DFT-PBEsol run on Y2CoAl intermetallic (space group P4/mmm) finished: lattice parameter along the a axis = 3.396 Å, unit cell dimension c = 7.112 Å
DFT-r2SCAN run on Ca4GaP (calcium gallium phosphide) (space group P4/mmm), Al_Ga defect, with 25% aluminum finished: lattice parameter along the a axis = 5.059 Å, unit cell dimension c = 7.052 Å, mean dopant–neighbour distance over the 8 closest atoms = 3.120 Å, relative variation of the volume per atom = 1.044 %
r²SCAN+D3(BJ) run on ZrPtSSe3 (space group P3m1), +0.75% isotropic strain within the (0001) plane finished: lattice parameter along the a axis = 3.740 Å, unit cell dimension c = 11.43 Å, calculated density = 6.657 g/cm³, nearest-neighbor distance averaged over all atoms = 2.562 Å, minimum distance from Zr to its nearest neighbors = 2.565 Å, maximum distance from Zr to its first-shell neighbors = 2.695 Å
DFT-r2SCAN run on La2Cu2O5 (space group Pbam), +0.8% biaxial strain in the (100) plane finished: lattice parameter along the a axis = 5.391 Å, length of lattice vector b = 10.59 Å, unit cell dimension c = 3.926 Å, calculated density = 7.187 g/cm³, nearest-neighbor distance averaged over all atoms = 2.034 Å, minimum distance from Cu to its nearest neighbors = 1.893 Å [experiment: La2Cu2O5 (Pbam): a = 5.535, b = 10.449, c = 3.873 Å (10 K, diffraction, on the paper's own axes)]
DFT-r2SCAN run on nickel orthogermanate (Ni2GeO4) (space group Fd-3m), Cr_Ni defect, 1/8 substitution finished: lattice parameter along the a axis = 8.246 Å, mean dopant–neighbour distance over the 6 closest atoms = 2.023 Å, relative variation of the volume per atom = 0.878 %
r²SCAN+D4 run on α-VIr (space group Cmmm) finished: lattice parameter along the a axis = 5.730 Å, length of lattice vector b = 6.706 Å, unit cell dimension c = 2.804 Å [experiment: a = 5.791, b = 6.756, c = 2.796 Å (diffraction, on the paper's own axes)]
DFT-r2SCAN run on TaSn2 intermetallic (space group I4/mcm) finished: lattice parameter along the a axis = 6.944 Å, unit cell dimension c = 5.546 Å, calculated density = 10.39 g/cm³, nearest-neighbor distance averaged over all atoms = 2.896 Å, separation of the closest pair of atoms = 2.773 Å
DFT-r2SCAN run on Li2SrPH (space group Cmcm) finished: lattice parameter along the a axis = 4.119 Å, length of lattice vector b = 10.95 Å, unit cell dimension c = 7.159 Å, calculated density = 2.744 g/cm³, nearest-neighbor distance averaged over all atoms = 2.218 Å
HSE06+D3 run on Al2S2ClBr (space group Cm) finished: lattice parameter along the a axis = 14.12 Å, length of lattice vector b = 3.672 Å, unit cell dimension c = 6.731 Å, calculated density = 2.430 g/cm³, nearest-neighbor distance averaged over all atoms = 2.206 Å, average distance between each Cl atom and its closest neighbour = 2.089 Å
DFT-r2SCAN run on PdAg3 (space group P63/mmc), Li substituting for Ag, 1 in 18 finished: lattice parameter along the a axis = 5.707 Å, unit cell dimension c = 4.676 Å, mean dopant–neighbour distance over the 12 closest atoms = 2.839 Å, relative variation of the volume per atom = -0.780 %
DFT-PBEsol run on Mn5Al8 intermetallic (space group R3m), manganese-site vanadium (next to 8 Al and 4 Mn), 1/10 substitution finished: lattice parameter along the a axis = 12.54 Å, unit cell dimension c = 7.664 Å, mean dopant–neighbour distance over the 12 closest atoms = 2.658 Å, relative variation of the volume per atom = 1.489 %
DFT-r2SCAN run on PdTl2F6 (space group P-3m1) finished: lattice parameter along the a axis = 5.889 Å, unit cell dimension c = 4.715 Å, calculated density = 7.378 g/cm³, nearest-neighbor distance averaged over all atoms = 2.138 Å
DFT-HSE06 run on KRbMg3GeP4 (space group P2), uniaxial [001] strain of -2.4% finished: lattice parameter along the a axis = 5.984 Å, length of lattice vector b = 5.989 Å, unit cell dimension c = 7.473 Å, calculated density = 2.604 g/cm³, nearest-neighbor distance averaged over all atoms = 2.669 Å, minimum distance from P to its nearest neighbors = 2.393 Å
r²SCAN+D3(BJ) run on C2H7ClN4O5 (space group P21/c), at 6 GPa finished: lattice parameter along the a axis = 7.731 Å, length of lattice vector b = 8.687 Å, unit cell dimension c = 9.157 Å, calculated density = 2.275 g/cm³, nearest-neighbor distance averaged over all atoms = 1.164 Å, minimum distance from H to its nearest neighbors = 1.006 Å
HSEsol run on cubic trisilver phosphate finished: lattice parameter along the a axis = 5.969 Å [experiment: a = 6.004 Å (diffraction structure determination)]
HSE06+D3 run on Al2Te5 (aluminum telluride) (space group P-1) finished: lattice parameter along the a axis = 13.96 Å, length of lattice vector b = 4.144 Å, unit cell dimension c = 10.04 Å, calculated density = 4.976 g/cm³, nearest-neighbor distance averaged over all atoms = 2.653 Å, avg. distance from Al to its 4 NNs = 2.644 Å
r²SCAN+D3(BJ) run on TaPtS2Se2 (space group P2/m), at a pressure of 2 GPa finished: lattice parameter along the a axis = 5.599 Å, length of lattice vector b = 3.555 Å, unit cell dimension c = 6.052 Å, calculated density = 8.244 g/cm³, nearest-neighbor distance averaged over all atoms = 2.461 Å, minimum distance from Se to its nearest neighbors = 2.555 Å
DFT-PBEsol run on hexagonal lanthanum sesquioxide, +1% isotropic strain within the (11-20) plane finished: lattice parameter along the a axis = 3.924 Å, unit cell dimension c = 6.096 Å, calculated density = 6.721 g/cm³, nearest-neighbor distance averaged over all atoms = 2.418 Å, minimum distance from O to its nearest neighbors = 2.350 Å, maximum distance from O to its first-shell neighbors = 2.741 Å [experiment: unstrained La2O3 (D5_2 type, P-3m1): a = 3.94, c = 6.14 Å; unstrained La2O3 (hexagonal, P-3m1): density = 6.565 g/cm³]
DFT-PBEsol run on CoGaB2O6 (space group R-3), ferromagnetic finished: lattice parameter along the a axis = 4.600 Å, unit cell dimension c = 14.17 Å, calculated density = 4.724 g/cm³, nearest-neighbor distance averaged over all atoms = 1.506 Å
DFT-r2SCAN run on Pt5SnSb (platinum tin antimonide) (space group P4/mmm), In_Sb defect, 1/4 substitution finished: lattice parameter along the a axis = 4.024 Å, unit cell dimension c = 7.599 Å, mean dopant–neighbour distance over the 8 closest atoms = 2.716 Å, relative variation of the volume per atom = -0.095 %
DFT-r2SCAN run on chalcopyrite copper aluminium disulphide, Se_Al defect, 1/8 substitution finished: lattice parameter along the a axis = 5.316 Å, unit cell dimension c = 10.60 Å, mean dopant–neighbour distance over the 4 closest atoms = 2.584 Å, relative variation of the volume per atom = 2.241 %
HSE06+D3 run on C2MgN2Se2 (space group P2_1/c), at a pressure of 4.5 GPa finished: lattice parameter along the a axis = 5.324 Å, length of lattice vector b = 3.609 Å, unit cell dimension c = 11.93 Å, calculated density = 3.396 g/cm³, nearest-neighbor distance averaged over all atoms = 1.468 Å, minimum distance from C to its nearest neighbors = 1.162 Å
r²SCAN+D3 run on Lu5Sn3 intermetallic (space group P6_3/mcm) finished: lattice parameter along the a axis = 8.676 Å, unit cell dimension c = 6.312 Å
DFT-r2SCAN run on rock-salt neodymium(III) nitride finished: lattice parameter along the a axis = 5.156 Å [experiment: a = 5.161 Å (diffraction)]